According to r2SCAN meta-GGA, scandium telluride (ScTe₂) (P3̄m1) has a cell volume per atom of 31.3 A^3/atom.
At the HSE06 hybrid DFT level, CaCdOS (P63mc) shows a cell volume per atom of 19.8 A^3/atom.
According to r2SCAN+rVV10, AgInSeS (I2₁2₁2₁) has a cell volume per atom of 25.8 A^3/atom.
According to r2SCAN meta-GGA, ordered Ba₀.₅Sr₀.₅AgH₃ (C2/c) has a cell volume per atom of 15.5 A^3/atom.
According to r2SCAN+rVV10, the Sr-Ca-Bi compound Sr₃Ca₄Bi₄ (Immm) has a cell volume per atom of 35.6 A^3/atom.
According to HSE06 hybrid DFT, ordered In₀.₄Ga₀.₆P₀.₄As₀.₆ (Imm2) (-2% biaxial strain in the (001) plane) has a cell volume per atom of 23.5 A^3/atom.
At the PET-OMat-S (machine-learned potential) level, the Fe-Rh-Pt compound Fe₂Rh₃Pt₂ (C2/m) (remark: not the ground state) shows a cell volume per atom of 14.1 A^3/atom.
At the r2SCAN meta-GGA level, the Ti-Tc-Pt-Ga compound TiTcPtGa (F4̄3m) shows a cell volume per atom of 14.5 A^3/atom.
According to r2SCAN+rVV10, barium oxide (Ba₅O₄) (Immm) has a cell volume per atom of 24.0 A^3/atom.
At the HSE06 hybrid DFT level, hollandite TiO2 (I4/m) shows a cell volume per atom of 12.7 A^3/atom. In the lab, TiO2 (P42/mnm) shows a volume of 10.38 Å³/atom (diffraction).
According to r2SCAN+rVV10, TiW₂Te₂Se₄ (P3m1) has a cell volume per atom of 23.2 A^3/atom.
At the AM05 level, Au₆As₂O₆SeS (R3) shows a cell volume per atom of 19.4 A^3/atom.
According to PET-OMat-S (machine-learned potential), La₆Sb₂Bi₃As (C2) has a cell volume per atom of 35.1 A^3/atom.
According to r2SCAN meta-GGA, hafnium tantalum germanide (HfTaGe) (I4/mmm) has a cell volume per atom of 18.2 A^3/atom.
According to r2SCAN meta-GGA, Ag₃(O₂)F₂ (C2/m) has a cell volume per atom of 13.6 A^3/atom.
According to DFT-LDA, the Hf-Mn-Pd compound HfMnPd₆ (P4/mmm) has a cell volume per atom of 14.5 A^3/atom.